First-principles data

Al2BPAs2 (#156) by PBEsol → elastic constant C13 47.93 GPa, elastic constant C33 210.2 GPa, elastic constant C44 39.92 GPa, Poisson's ratio (Hill average) 0.273, Vickers hardness (empirical estimate) 6.887 GPa, longitudinal speed of sound in a polycrystal 6.395 km/s
La2Pd4CuZn3 (P-4m2) by r²SCAN → mean Bader charge (La) 1.60 e, mean Bader charge (Pd) -0.84 e, mean Bader charge (Cu) -0.11 e, mean Bader charge (Zn) 0.09 e
W5Si3 deposited on Si(111), with interfacial Cl by r²SCAN with HSE06 band edges (remark: this method failed its lab check) → electron barrier 0.31 eV, hole barrier 0.80 eV
Mg7Cu2Ga2 (#12) by r²SCAN → quadrupole coupling size (Ga) 7.59 MHz, highest NQR line (Ga) 4.26 MHz
C8H8N4O2 (#2) by r²SCAN+rVV10 → volume 8.7 Å³ per atom; vs lab value: volume = 9.27 Å³/atom (295 K, diffraction)
Ca6PtAg5 (#65) by r²SCAN → mean Bader basin volume (Ca) 14.6 Å³, mean Bader basin volume (Pt) 36.7 Å³, mean Bader basin volume (Ag) 33.1 Å³
In3Se4 (#166) by r²SCAN+D3(BJ) → density of states within about 0.2 eV of the Fermi level 0.154 states/eV per atom
CsAgPuCl5 (C2/c) by r²SCAN+U → energy above hull 28 meV/atom, density 3.98 g/cm³
BeSnP2 (#122), Sn-site vacancy by r²SCAN with HSE06 band edges (remark: further charges may be stable) → transition level above valence band (+2/+1) 0.02 eV, transition level below conduction band (+2/+1) 1.62 eV, transition level above valence band (+1/0) 0.35 eV, transition level below conduction band (+1/0) 1.29 eV
Mg7Zn5 (#12) by r²SCAN → elastic constant (C46) 2.9 GPa
InTi2(PO4)3 (R-3c) by r²SCAN+U → distance to the next valence band 0.00 eV
Bi2Sb2SeTe5 (#12), Sn on the Bi site, sublattice concentration 1/6 by r²SCAN+D3(BJ) → lattice constant a 7.409 Å, lattice constant b 4.275 Å, lattice constant c 20.64 Å, mean distance from the doped site to its 6 nearest neighbours 3.012 Å, change in volume per atom -1.291 %
Sc4La3BiO12 (P1), -1% biaxial strain in the (001) plane by mBEEF → calculated band gap 3.79 eV
Nb2S5 (#51) by r²SCAN → formation energy -0.71 eV per atom
Nb6NiIr (Pm-3) by r²SCAN → unscreened plasma energy of free electrons 2.90 eV, lowest plasmon 15.98 eV, plasmonic quality −ε1/ε2 at 633 nm 0.17, sunlight absorbed by an opaque piece 32 %, daylight through a 10 nm film 11 %, mean interband ε2 from 800 to 2500 nm 72
NiMo2O7 (Pa-3) by r²SCAN+U+rVV10 → formation energy -1.72 eV per atom